Na₆VBr₆Cl₂ (Fm3̄m, No. 225) by r²SCAN+U+rVV10 → magnetic moment per atom 0.00 μB/atom
K₂PtS₂ (Immm, No. 71) by PET-OMAD-S (machine-learned potential) → E_f -0.97 eV per atom
FeGa₂Se₃S (P1, No. 1) by DFT-r2SCAN → density of states effective mass for electrons 3.0 m_e, effective density of states in the conduction band at room temperature 1.3e+20 cm⁻³, energy offset of the next same-spin conduction band 0.45 eV, hole effective mass m_h* 5.3 m_e, density-of-states mass m_d* for holes 8.1 m_e, effective density of states in the valence band at room temperature 5.7e+20 cm⁻³
cubic GaSb (110)/tetragonal CuInS₂ (110) interface by r²SCAN+rVV10 with HSE06 band edges → E_v(GaSb) - E_v(CuInS₂) 0.801 eV, E_c(GaSb) - E_c(CuInS₂) 0.227 eV
Zr3Co2Au (P4/mmm) by DFT-r2SCAN → spin polarization near the Fermi level 32.74 %, largest local spin magnetic moment μ_spin 1.522 μB
Na₅PS₄Cl₂ (Amm2, No. 38) by DFT-r2SCAN → calculated band-gap energy 3.13 eV
LaMgCuGa₂ (I4̄m2, No. 119) by DFT-r2SCAN → average QTAIM charge of La 1.45 e, average QTAIM charge of Mg 1.48 e, average QTAIM charge of Cu -0.60 e, average QTAIM charge of Ga -1.17 e
KFeCl₂F (P4/mmm, No. 123) by r²SCAN+U → magnetic moment per atom 0.00 μB/atom
BaCa₂Si₂ (P2₁/m, No. 11) by DFT-r2SCAN → bare plasma frequency ω_pl 1.31 eV, v_F,rms 2.59 ×10⁵ m/s, resistivity–mean free path product (ρλ) 98.8 ×10⁻¹⁶ Ω m², minimum unscreened plasma frequency 0.53 eV, plasma frequency along the direction where it is highest 2.09 eV, electrical resistivity times electron mean free path (ρ·λ) for transport along the best axis 44.2 ×10⁻¹⁶ Ω m²
ordered Mg₀.₇₅Cd₀.₂₅Te (P4̄3m, No. 215) by DFT-HSE06 → calculated band-gap energy 2.76 eV; vs experiment: Mg0.75Cd0.25Te (alloy, F-43m): band gap = 2.8 eV (film)
BaTiSi3O9 (P-6c2), at 300 K by DFT-r2SCAN → cutoff frequency for 50% of the phonon heat transport 78 cm⁻¹, cutoff frequency for 90% of the phonon heat transport 337 cm⁻¹
Pb₃Bi₂Te₆(112̄0) (P3₁12, No. 151) by r²SCAN+rVV10 → E_surf 0.41 J m-2